Benchmark for CdSiP2 chalcopyrite

Density: calculated: PBEsol 4.02 g/cm³; r2SCAN+rVV10 3.99 g/cm³; HSEsol 4.05 g/cm³; HSE06+D3 4.11 g/cm³; PBE 3.88 g/cm³; r2SCAN 3.96 g/cm³; optB86b-vdW 3.95 g/cm³; HSE06 3.96 g/cm³; r2SCANh 3.97 g/cm³ | lab: 3.97 g/cm³ (chalcopyrite, pycnometric); 4 g/cm³ (chalcopyrite); 3.997 g/cm³ (chalcopyrite, X-ray)
Direct gap: calculated: PBE 1.42 eV; LDA 1.24 eV; PBE0 2.67 eV; mBJ 2.09 eV; r2SCAN 1.61 eV; r2SCAN0+SOC 2.80 eV; SCAN 1.61 eV; PBEsol 1.24 eV; GW (G0W0 from HSE06) 2.05 eV; RS-DDH 1.93 eV; HSE06 2.01 eV; evGW0 from r2SCAN 2.19 eV; TASK 2.10 eV; GW (G0W0 from r2SCAN) 2.03 eV | lab: 2.71 eV (smallest direct gap, chalcopyrite, 90 K, thermoreflectance); 2.65 eV (smallest direct gap, chalcopyrite, 293 K, thermoreflectance); 2.75 eV (smallest direct gap, chalcopyrite, 300 K, electroreflectance)
Debye temperature: calculated: revPBE 373 K; r2SCAN0 406 K; HSE06 397 K; PBE0 399 K; LDA 388 K; PBEsol 382.4 K; revTPSS 363 K; rev-vdW-DF2 373 K; PBE 375 K; AM05 382 K; OFR2 379 K; optB86b-vdW 372 K; r2SCAN 393 K; r2SCAN+rVV10 387 K | lab: 282 K (chalcopyrite)
Lattice constant c: calculated: r2SCAN 10.48 Å; rVV10 10.63 Å; HSE06+D3 10.35 Å; LAK 10.53 Å; PBE 10.58 Å; revPBE 10.62 Å; LDA 10.46 Å; r2SCAN-L 10.44 Å; SCAN 10.49 Å; BEEF-vdW 10.52 Å; PBEsol 10.5 Å; MS2 10.45 Å; PBE0 10.48 Å; HSE06 10.49 Å | lab: 10.423 Å (tetragonal)
Band gap: calculated: DD-RSH-CAM 1.97 eV; RPBE 1.55 eV; GW (G0W0 from r2SCAN) 2.03 eV; PBE 1.42 eV; G0W0 from r2SCAN, on the r2SCAN structure 2.12 eV; PBEsol 1.24 eV; rMGGAC 1.92 eV; PBE0 2.67 eV; G0W0 from r2SCAN, plus r2SCAN's shift by spin-orbit coupling, on the r2SCAN structure 2.12 eV; r2SCAN 1.61 eV; vdW-DF3-opt2 1.34 eV; r2SCAN+rVV10 1.53 eV; GW (G0W0 from HSE06) 2.05 eV; N12 1.53 eV | lab: 2.2 eV; 2.1 eV (chalcopyrite, 300 K); 2.21 eV (chalcopyrite, 300 K, pseudodirect, undoped); 2.15 eV (chalcopyrite)
Pressure slope of the gap: calculated: r2SCAN -28.6 meV/GPa | lab: -7 meV/GPa (chalcopyrite, pseudodirect gap, absorption)
Thermal expansion at 300 K: calculated: r2SCAN 4.689 10⁻⁶/K; PBEsol 4.122 10⁻⁶/K; PET-OMAD-S (machine-learned potential) 2.106 10⁻⁶/K | lab: 11 10⁻⁶/K (along a, 300 to 570 K); 0 10⁻⁶/K (along c, 300 to 570 K)
Lattice constant a: calculated: PBE0 5.689 Å; HSE06 5.693 Å; LAK 5.769 Å; PBE+D3 5.663 Å; r2SCAN0 5.675 Å; PBE 5.72 Å; r2SCAN 5.694 Å; HSE06+D3 5.625 Å; LDA 5.587 Å; MS2 5.676 Å; SCAN 5.665 Å; optB86b-vdW 5.689 Å; PBEsol 5.644 Å; revTPSS 5.703 Å | lab: 5.678 Å (chalcopyrite, 298 K)
Formation energy: calculated: PBEsol -0.212 eV/atom; TPSS -0.197 eV/atom; PBE -0.228 eV/atom; r2SCAN+rVV10 -0.279 eV/atom; r2SCAN -0.29 eV/atom; RPA@r2SCAN -0.265 eV/atom; PET-OMat-S (machine-learned potential) -0.217 eV/atom; rev-vdW-DF2 -0.207 eV/atom; vdW-DF2 -0.205 eV/atom; LDA -0.215 eV/atom; HSE06 -0.274 eV/atom; PBE0 -0.28 eV/atom; SCAN+rVV10 -0.264 eV/atom; OFR2 -0.242 eV/atom | lab: -108.8 kJ/mol, or -0.2819 eV/atom (formation enthalpy)
Entropy at 300 K: calculated: PBEsol 107.7 J/(K mol CdSiP2); PET-OMAD-S (machine-learned potential) 109.2 J/(K mol CdSiP2); r2SCAN 105.2 J/(K mol CdSiP2) | lab: 122.2 J/(mol K) (standard entropy)